Computed values

Within LDA, discandium carbide (Sc2C) (P-3m1) is found to have an electronic density of states near the Fermi level (within about 0.2 eV) of 0.930 states/eV per atom and an average v_F of 2.105 10⁵ m/s.
I on Se's site in BiSe2 (C2/m) (site 4i at 0.31 0 0.38) was studied in r2SCAN+rVV10 with HSE06 band edges, where its trap level E_t − E_v (+1/0) equals 0.79 eV and its donor ionization energy (+1/0) equals 0.00 eV.
Within r²SCAN, Ti3Pt4Cu (Pmma) is found to have a mean Bader basin volume V_Bader of Ti of 9.4 Å3, a mean Bader basin volume V_Bader of Pt of 19.8 Å3 and a mean Bader basin volume V_Bader of Cu of 11.3 Å3.
double perovskite barium iron molybdenum oxide (Fm-3m) (-1.6% biaxial strain in the (110) plane) was studied in GGA-PBEsol, where its total magnetic moment per atom equals 0.40 Bohr magnetons per atom. In experiments on unstrained Ba2FeMoO6 (Fm-3m), the saturation moment per atom is 0.39 μB (powder, 5 K, SQUID magnetometry at 5 T).
Mg3HgO4 (Pmn21) was studied in r²SCAN, where its B_0 equals 117 GPa.
L12 Zr3In was studied in r²SCAN, where its mean on-site force constant Φ_ii of Zr equals 112 N/m and its mean on-site force constant Φ_ii of In equals 118 N/m.
VSeCl (C2/m) was studied in HSE06, where its calculated direct gap E_g^dir equals 1.68 eV.
Within HSE06, PuTl3 (Pm-3m) (+3% biaxial strain in the (111) plane) is found to have a calculated VBM–CBM gap of 0.00 eV.
Cu4In3Bi (Pmm2) was studied in r²SCAN, where its electronic density of states near the Fermi level (within about 0.4 eV) equals 0.366 states/eV per atom.
A (0001) slab of Fe4CoGe2 (R-3m) was studied in r²SCAN, where its specific surface energy equals 1.09 J/m^2.
Ni2Co3S8 (P63mc) was studied in r²SCAN, where its calculated VBM–CBM gap equals 0.00 eV.
Cd2HgZn3Te6 (P3m1) was studied in HSE06, where its calculated VBM–CBM gap equals 1.22 eV.
Within r2SCAN+rVV10, LaHgTc2O8 (P-3m1) is found to have a worst-axis resistivity scaling figure of merit ρ_0 × λ of 113 ×10⁻¹⁶ Ω m² and a current spin polarization of 100 %.
Within r²SCAN, Pd4Cu2Ag (R-3m) is found to have a B_0 of 163 GPa.
Ge2BiNbO6 (R3) was studied in r2SCAN+rVV10 (remark: without LO-TO splitting), where its maximum zone-center phonon frequency (no LO-TO splitting) equals 707 cm^-1.
Hg0.3125Zn0.6875S0.625Se0.375/ZnSe0.875Te0.125 on GaAs(001) was studied in HSE06+SOC, where its E_c(second layer) - E_c(first layer) equals 0.697 eV, its E_v(first layer) - E_v(second layer) equals -0.353 eV, its calculated E_g(first layer) equals 1.727 eV and its calculated E_g(second layer) equals 2.072 eV.